Computed values

- Mn2FeOF5 [P-421m]: r²SCAN+U calculated direct gap E_g^dir 1.67 eV
- Li3AlF6 [R-3c]: HSE06 calculated direct gap E_g^dir 9.58 eV
- BiInSe2S [R3m, #160]: HSE06 calculated direct gap E_g^dir 1.72 eV
- Sr2Sb2O2S3 [C2/m, #12]: HSE06 calculated direct gap E_g^dir 1.74 eV [experiment: Sr2Sb2O2S3 (P21/c): band gap 2.44 eV (powder, diffuse reflectance)]
- MgSnN2 [R-3m]: HSE06 calculated direct gap E_g^dir 3.36 eV [experiment: MgSnN2 (alloy, Fm-3m): band gap 2.3 eV]
- K2CdSiTe4 [C2]: HSE06 calculated direct gap E_g^dir 2.38 eV
- NbHSeS [P63mc]: HSE06 calculated direct gap E_g^dir 2.65 eV
- CsLuCd3S5 [R3m, #160]: HSE06 calculated direct gap E_g^dir 2.68 eV
- WOCl4 [I4, #79]: HSE06 calculated direct gap E_g^dir 2.99 eV
- NbO2Cl [P2_1/m, #11]: HSE06 calculated direct gap E_g^dir 4.12 eV
- tetragonal Rb2TeI6: HSE06 calculated direct gap E_g^dir 2.32 eV, calculated E_gap with SO coupling 1.76 eV [experiment: optical gap 1.43 eV (optical)]
- Ba2CaUO6 [Fm-3m]: HSE06 calculated direct gap E_g^dir 4.16 eV
- LiCaAs [Pnma]: HSE06 calculated direct gap E_g^dir 1.84 eV
- KNb2O3N [Pm, #6], ISPIN = 1: r²SCAN+rVV10 calculated direct gap E_g^dir 0.93 eV
- Mg4P2Te [R-3m, #166]: HSE06 calculated direct gap E_g^dir 2.51 eV, mass per unit volume 3.20 g/cm^3, E_compound − E_competing phases 42 meV/atom
- HgUO4 [Cmmm, #65]: HSE06 calculated direct gap E_g^dir 3.71 eV
- PaOF3 [P3, #143]: HSE06 calculated direct gap E_g^dir 5.19 eV
- FeClF2 [P4/mmm, #123]: r²SCAN+U calculated direct gap E_g^dir 2.39 eV
- Al2TiVO6 [P1, #1]: r²SCAN+U calculated direct gap E_g^dir 0.81 eV
- Cs2BiPaO6 [Fm-3m]: HSE06 calculated direct gap E_g^dir 2.41 eV
- α-P4S4 [C2/c, #15]: HSE06 calculated direct gap E_g^dir 2.95 eV
- BaB2S4 [Cc, #9]: HSE06 calculated direct gap E_g^dir 4.00 eV
- KMgAs [P4/nmm, #129]: HSE06 calculated direct gap E_g^dir 1.98 eV
- Cs2MoCl6 [Fm-3m]: r²SCAN+U+rVV10 calculated direct gap E_g^dir 1.37 eV